First-principles data

Compound, Symmetry, Case, Functional, Remark, Result, measured
Sr3Be2P2F4, I4/mmm, anion: P, r2SCAN meta-GGA, -, ΔE_rxn for hydrolytic decomposition yielding PH3 -2.46 eV per H₂O, -
TiV2H6, I4/mmm, -, r2SCAN meta-GGA, -, density 4.47 g/cm3; energy relative to competing phases 24 meV atom⁻¹; cohesive energy per atom 3.46 eV/atom; total density of states (TDOS) at E_F 0.34 per eV per atom, -
Ba5As3H, P63/mcm, -, r2SCAN+rVV10, -, density 5.25 g/cm3; energy relative to competing phases -29 meV atom⁻¹; cohesive energy per atom 3.79 eV/atom, -
ordered Cs0.75Li0.25Pb, P-4m2, no spin, DFT (PBE), -, formation enthalpy -0.23 eV/atom, -
cesium silver antimony chloride double perovskite, Fm-3m, -, DFT (PBEsol), without LO-TO splitting, highest phonon wavenumber at q = 0 (without LO–TO splitting) 269 cm^-1, "highest zone-centre phonon = 288 cm⁻¹ (powder, Raman)"
Li2WO4·H2O, P21, -, r2SCAN meta-GGA, -, "highest piezoelectric coupling k² for thickness-longitudinal vibration 14.6 %; piezoelectric charge coefficient d_33 along the direction of its maximum 15.8 pC/N; piezoelectric coefficient e_33 along the direction of its maximum 0.58 C m⁻²; max. clamped-film piezoelectric constant e31,f 0.35 C m⁻²; maximum longitudinal piezoelectric voltage coefficient 268.0 mV m/N; (e31,f²/ε)_max 2.7 GPa", -
t-zirconia, -, -, DFT (PBE), -, average ε_∞ 5.486; directionally averaged long-wavelength refractive index 2.342, "electronic permittivity = 4.9 (tetragonal, average over directions); ZrO2 (tetragonal, P42/nmc): refractive index = 2.05 (film, visible region, approximate)"
Bi2GaAlO6, Cm, -, r2SCAN+rVV10, -, density 8.25 g/cm3; energy relative to competing phases 33 meV atom⁻¹; cohesive energy per atom 4.90 eV/atom, -
Ba2AcNb7O17, P2/m, -, r2SCAN meta-GGA, -, magnetization M 0.00 μ_B/atom, -
Ba2PaTiO6, Fm-3m, -, r2SCAN meta-GGA, -, density 7.14 g/cm3; energy relative to competing phases 0 meV atom⁻¹; cohesive energy per atom 6.68 eV/atom, -
stetindite (cerium(IV) silicate), -, -, r2SCAN+rVV10, -, V/N 12.6 Å^3/atom, volume = 12.49 Å³/atom (diffraction)
Na2MgNi3O8, R-3m, temperature: 300, r2SCAN+U, -, "largest principal value of the r2SCAN+U BTE lattice thermal conductivity tensor at 300 K 19.82 W m⁻¹ K⁻¹; r2SCAN+U BTE mean phonon thermal conductivity at 300 K neglecting phonon-isotope scattering 14.87 W m⁻¹ K⁻¹; relative weight of four-phonon processes in the scattering of heat-conducting phonons at 300 K (r2SCAN+U Boltzmann transport) 9 %; Λ_50 (r2SCAN+U phonon BTE, 300 K) 33.0 nm", -